First-principles data

Compound	Symmetry	System	Functional	Result	experimental value
K3AgBr4	Pm-3m	element: Ag	PET-MAD, harmonic (on a structure that the potential relaxed and DFT didn't)	lowest Γ-point optical phonon frequency from a machine-learned potential (negative if imaginary) -69 1/cm; highest Γ-point phonon frequency without LO-TO splitting (machine-learning potential) 160 1/cm; lowest phonon frequency at cell-doubling wavevectors from a machine-learning potential (negative if imaginary) -69 1/cm; frequency of the most unstable phonon mode with a machine-learned interatomic potential (negative, or 0 if all modes are stable) -69 1/cm; phonon ω_max (MLIP) 175 1/cm	-
ZrVO₃(PO₄)	R3̄	-	a learned potential, harmonic, on a structure that the potential relaxed and DFT didn't	lowest Γ-point optical phonon frequency from a machine-learned potential (negative if imaginary) 45 1/cm; highest Γ-point phonon frequency without LO-TO splitting (machine-learning potential) 1182 1/cm; lowest phonon frequency at cell-doubling wavevectors from a machine-learning potential (negative if imaginary) -15 1/cm; phonon ω_max (MLIP) 1280 1/cm	-
Zr₃Pt₃Sb₄	I4̄3d	element: Sb	a learned potential, harmonic, on a structure that the potential relaxed and DFT didn't	lowest Γ-point optical phonon frequency from a machine-learned potential (negative if imaginary) 74 1/cm; highest Γ-point phonon frequency without LO-TO splitting (machine-learning potential) 224 1/cm; lowest phonon frequency at cell-doubling wavevectors from a machine-learning potential (negative if imaginary) 52 1/cm; frequency of the most unstable phonon mode with a machine-learned interatomic potential (negative, or 0 if all modes are stable) 0 1/cm; phonon ω_max (MLIP) 224 1/cm; average vibrational frequency calculated with a machine-learned force field 139 1/cm	-
RbGd3O4F2	P21/m	-	a learned potential, harmonic, on a structure that the potential relaxed and DFT didn't	lowest Γ-point optical phonon frequency from a machine-learned potential (negative if imaginary) 48 1/cm; highest Γ-point phonon frequency without LO-TO splitting (machine-learning potential) 614 1/cm; lowest phonon frequency at cell-doubling wavevectors from a machine-learning potential (negative if imaginary) 11 1/cm; frequency of the most unstable phonon mode with a machine-learned interatomic potential (negative, or 0 if all modes are stable) 0 1/cm; phonon ω_max (MLIP) 618 1/cm; average vibrational frequency calculated with a machine-learned force field 254 1/cm	-
Ba₂HfSe₄	I4/mmm	-	a learned potential, harmonic, on a structure that the potential relaxed and DFT didn't	lowest Γ-point optical phonon frequency from a machine-learned potential (negative if imaginary) 35 1/cm; highest Γ-point phonon frequency without LO-TO splitting (machine-learning potential) 246 1/cm; lowest phonon frequency at cell-doubling wavevectors from a machine-learning potential (negative if imaginary) -33 1/cm; frequency of the most unstable phonon mode with a machine-learned interatomic potential (negative, or 0 if all modes are stable) -33 1/cm; phonon ω_max (MLIP) 295 1/cm	-
Gd2BeO4	P21/c	-	a learned potential, harmonic, on a structure that the potential relaxed and DFT didn't	lowest Γ-point optical phonon frequency from a machine-learned potential (negative if imaginary) 71 1/cm; highest Γ-point phonon frequency without LO-TO splitting (machine-learning potential) 871 1/cm; lowest phonon frequency at cell-doubling wavevectors from a machine-learning potential (negative if imaginary) 48 1/cm; frequency of the most unstable phonon mode with a machine-learned interatomic potential (negative, or 0 if all modes are stable) 0 1/cm; phonon ω_max (MLIP) 897 1/cm; average vibrational frequency calculated with a machine-learned force field 381 1/cm	-
In2S3	Pm	element: In	PET-OMAD, harmonic (on a structure that the potential relaxed and DFT didn't)	lowest Γ-point optical phonon frequency from a machine-learned potential (negative if imaginary) -40 1/cm; highest Γ-point phonon frequency without LO-TO splitting (machine-learning potential) 357 1/cm; lowest phonon frequency at cell-doubling wavevectors from a machine-learning potential (negative if imaginary) -43 1/cm; frequency of the most unstable phonon mode with a machine-learned interatomic potential (negative, or 0 if all modes are stable) -43 1/cm; phonon ω_max (MLIP) 368 1/cm	In2S3 (tetragonal defect spinel, I41/amd): highest zone-centre phonon = 367 cm⁻¹ (Raman scattering)
Zr(SCN)2S	P-1	-	a learned potential, harmonic, on a structure that the potential relaxed and DFT didn't	lowest Γ-point optical phonon frequency from a machine-learned potential (negative if imaginary) 52 1/cm; highest Γ-point phonon frequency without LO-TO splitting (machine-learning potential) 2125 1/cm; lowest phonon frequency at cell-doubling wavevectors from a machine-learning potential (negative if imaginary) 22 1/cm; frequency of the most unstable phonon mode with a machine-learned interatomic potential (negative, or 0 if all modes are stable) 0 1/cm; phonon ω_max (MLIP) 2165 1/cm; average vibrational frequency calculated with a machine-learned force field 442 1/cm	-
La₂C₃	I4/mmm	-	PET-OMat, harmonic (on a structure that the potential relaxed and DFT didn't)	lowest Γ-point optical phonon frequency from a machine-learned potential (negative if imaginary) 96 1/cm; highest Γ-point phonon frequency without LO-TO splitting (machine-learning potential) 1494 1/cm; lowest phonon frequency at cell-doubling wavevectors from a machine-learning potential (negative if imaginary) -33 1/cm; frequency of the most unstable phonon mode with a machine-learned interatomic potential (negative, or 0 if all modes are stable) -33 1/cm; phonon ω_max (MLIP) 1499 1/cm	-
NbSiSb	P4/nmm	element: Sb	a learned potential, harmonic, on a structure that the potential relaxed and DFT didn't	lowest Γ-point optical phonon frequency from a machine-learned potential (negative if imaginary) 110 1/cm; highest Γ-point phonon frequency without LO-TO splitting (machine-learning potential) 383 1/cm; lowest phonon frequency at cell-doubling wavevectors from a machine-learning potential (negative if imaginary) 71 1/cm; frequency of the most unstable phonon mode with a machine-learned interatomic potential (negative, or 0 if all modes are stable) 0 1/cm; phonon ω_max (MLIP) 403 1/cm; average vibrational frequency calculated with a machine-learned force field 225 1/cm	-
Na₂ZnGeS₄	I4̄	-	a learned potential, harmonic, on a structure that the potential relaxed and DFT didn't	lowest Γ-point optical phonon frequency from a machine-learned potential (negative if imaginary) 88 1/cm; highest Γ-point phonon frequency without LO-TO splitting (machine-learning potential) 411 1/cm; lowest phonon frequency at cell-doubling wavevectors from a machine-learning potential (negative if imaginary) -13 1/cm; frequency of the most unstable phonon mode with a machine-learned interatomic potential (negative, or 0 if all modes are stable) -18 1/cm; phonon ω_max (MLIP) 445 1/cm	-
CaAl₂O₄	C2	-	a learned potential, harmonic, on a structure that the potential relaxed and DFT didn't	lowest Γ-point optical phonon frequency from a machine-learned potential (negative if imaginary) 66 1/cm; highest Γ-point phonon frequency without LO-TO splitting (machine-learning potential) 928 1/cm; lowest phonon frequency at cell-doubling wavevectors from a machine-learning potential (negative if imaginary) -20 1/cm; frequency of the most unstable phonon mode with a machine-learned interatomic potential (negative, or 0 if all modes are stable) -20 1/cm; phonon ω_max (MLIP) 958 1/cm	-
CaLaPdH₅	I4mm	element: H	a learned potential, harmonic, on a structure that the potential relaxed and DFT didn't	lowest Γ-point optical phonon frequency from a machine-learned potential (negative if imaginary) 94 1/cm; highest Γ-point phonon frequency without LO-TO splitting (machine-learning potential) 1243 1/cm; lowest phonon frequency at cell-doubling wavevectors from a machine-learning potential (negative if imaginary) 54 1/cm; frequency of the most unstable phonon mode with a machine-learned interatomic potential (negative, or 0 if all modes are stable) 0 1/cm; phonon ω_max (MLIP) 1270 1/cm; average vibrational frequency calculated with a machine-learned force field 591 1/cm	-
LiYCSe	C2/m	-	a learned potential, harmonic, on a structure that the potential relaxed and DFT didn't	lowest Γ-point optical phonon frequency from a machine-learned potential (negative if imaginary) 83 1/cm; highest Γ-point phonon frequency without LO-TO splitting (machine-learning potential) 1497 1/cm; lowest phonon frequency at cell-doubling wavevectors from a machine-learning potential (negative if imaginary) 41 1/cm; frequency of the most unstable phonon mode with a machine-learned interatomic potential (negative, or 0 if all modes are stable) 0 1/cm; phonon ω_max (MLIP) 1497 1/cm; average vibrational frequency calculated with a machine-learned force field 304 1/cm	-
Hf₉Ge₅Te₇	P3m1	-	PET-MAD, harmonic (on a structure that the potential relaxed and DFT didn't)	lowest Γ-point optical phonon frequency from a machine-learned potential (negative if imaginary) 7 1/cm; highest Γ-point phonon frequency without LO-TO splitting (machine-learning potential) 234 1/cm; lowest phonon frequency at cell-doubling wavevectors from a machine-learning potential (negative if imaginary) 4 1/cm; frequency of the most unstable phonon mode with a machine-learned interatomic potential (negative, or 0 if all modes are stable) 0 1/cm; phonon ω_max (MLIP) 239 1/cm; average vibrational frequency calculated with a machine-learned force field 129 1/cm	-
Hf₂In₅	P4/mbm	-	a learned potential, harmonic, on a structure that the potential relaxed and DFT didn't	lowest Γ-point optical phonon frequency from a machine-learned potential (negative if imaginary) 50 1/cm; highest Γ-point phonon frequency without LO-TO splitting (machine-learning potential) 179 1/cm; lowest phonon frequency at cell-doubling wavevectors from a machine-learning potential (negative if imaginary) 33 1/cm; frequency of the most unstable phonon mode with a machine-learned interatomic potential (negative, or 0 if all modes are stable) 0 1/cm; phonon ω_max (MLIP) 179 1/cm; average vibrational frequency calculated with a machine-learned force field 111 1/cm	-